With r2SCAN meta-GGA, we obtain for the titanium osmium phosphide TiOsP (#189) a lattice constant a of 6.226 Å, a lattice constant c of 3.709 Å, a density of 10.77 g/cm³ and a mean distance to the nearest neighbour of 2.450 Å. As measured, it has a = 6.285, c = 3.625 Å (powder X-ray diffraction).